The element gadolinium (Gd) has an atomic electron affinity of 20 kJ/mol. The element hafnium (Hf) has an atomic electron affinity of 17 kJ/mol. What is the atomic electron affinity of neon (Ne)? It is zero or negative, since the atom doesn't bind an extra electron. Zirconium (Zr)'s atomic electron affinity is 42 kJ/mol. In the gas phase, iron (Fe) has an atomic electron affinity of 15 kJ/mol as a free atom. Mercury (Hg) has no positive atomic electron affinity: its atomic anion is unbound. The measured atomic electron affinity of iridium (Ir) is 151 kJ/mol. What is the atomic electron affinity of ytterbium (Yb)? It is zero or negative, since the atom doesn't bind an extra electron. The element gold (Au) has an atomic electron affinity of 223 kJ/mol. Chlorine (Cl) has an atomic electron affinity of 349 kJ/mol.